First-principles data

When PbTe2 (Pa-3, No. 205) is calculated with r²SCAN with spin–orbit coupling (remark: The undoped crystal's own electrons and holes change the coefficient by 10 μV/K or more up to 10¹⁹ per cm³ at 300 K, up to 10¹⁹ at 600 K and up to 10²⁰ at 900 K, and the second set's often at heavier doping and lower temperature too. Those values hang on the gap, and on giving electrons and holes the same relaxation time. r2SCAN can close a real gap. HSE06 gives these bands no gap), the Seebeck coefficient S (undoped, DOS scattering, 300 K) is 35 μV K⁻¹, the Seebeck coefficient S (undoped, DOS scattering, 600 K) is 71 μV K⁻¹ and the Seebeck coefficient S (undoped, DOS scattering, 900 K) is 70 μV K⁻¹.

When Ti3CrNi12 (P4/mmm, No. 123) is calculated with r2SCAN, the average QTAIM charge of Ti is 1.45 e, the average QTAIM charge of Cr is 0.85 e and the average QTAIM charge of Ni is -0.43 e.

We ran r²SCAN+rVV10 on C16H14CoN2O5 (P-1, No. 2) and found that its average QTAIM charge of N is -1.33 e, its average QTAIM charge of H is 0.16 e, its average QTAIM charge of Co is 1.40 e, its average QTAIM charge of C is 0.33 e and its average QTAIM charge of O is -1.27 e.

We ran r2SCAN on Rb2CeU3O12 (R-3m) and found that its E above hull is 65 meV atom⁻¹, its crystal binding energy relative to isolated atoms is 6.26 eV per atom, its density is 5.69 g/cc and its spin-orbit-corrected formation energy per atom is -3.191 eV per atom.

When AgCu3Co4O12 (Im-3, No. 204) is calculated with r²SCAN+U, the magnitude of the O quadrupole coupling constant is 6.77 MHz and the highest NQR transition frequency for O is 2.02 MHz.

When P4/mcc NbTe4(110) on I4/mmm Ca2ZnN2(110) is calculated with r²SCAN+rVV10 (remark: this method failed a lab check: work of separation), the separation work is 0.503 J m⁻².

When the (0001) surface of Mg4Au2Sn (R-3m) (7.7 Å film) is calculated with r²SCAN+SOC, the N(E) within ~0.2 eV of E_F is 0.269 states/eV per atom.

When Ca2Pt5Ge3 (Ibam, No. 72) is calculated with r2SCAN, the ε″ (interband, 3 eV) is 10 and the ε″ (interband, 5 eV) is 6.6.

When Sr2PtO3 (Immm) is calculated with HSE06, the theoretical minimum direct band gap is 2.55 eV, the theoretical energy gap including spin-orbit interaction is 1.99 eV and the theoretical min. direct gap (incl. SOC) is 2.26 eV.

When CuAl2 on CdS(10-10) is calculated with r2SCAN, the interfacial energy per unit area (γ_int) is 0.29 J m⁻².

When SrHf4(AsO4)6 (R-3, No. 148) is calculated with r2SCAN, the NN As–O separation is 1.67 Å, the NN Hf–O separation is 2.01 Å and the NN Sr–O separation is 2.60 Å.

When LiH2As3O9 (P2_1/c, No. 14) is calculated with r2SCAN, the cell volume per atom is 12.3 A^3/atom. Experiment gives it a volume of 12.15 Å³/atom (293 K, diffraction).